{"formula": "AlCuPd2", "sg": "Fm-3m, no. 225", "xc": "r2SCAN", "Re(ε) at 633 nm": -7.2, "ε″(633 nm)": 11}
{"formula": "FeTi4", "sg": "I4/m, no. 87", "case": "+0.8% (001) biaxial strain", "xc": "r2SCAN", "lowest zone-center optical phonon frequency (negative if imaginary) [cm⁻¹]": 81.83}
{"formula": "Rh5Ti3", "sg": "Pbam, no. 55", "xc": "r2SCAN", "Ti 3d electron count per atom (filled states)": 2.7, "mean energy of the filled titanium 3d states measured from the Fermi level [eV]": -2.77, "Rh 4d electron count per atom (filled states)": 8.3, "mean energy of the filled rhodium 4d states measured from the Fermi level [eV]": -3.03}
{"formula": "Ni4Nb2O9", "sg": "P-3c1", "xc": "r2SCAN+U", "cell volume per atom [Å³/atom]": 11, "measured": "Ni4Nb2O9 (Pbcn): volume = 10.57 Å³/atom (diffraction)"}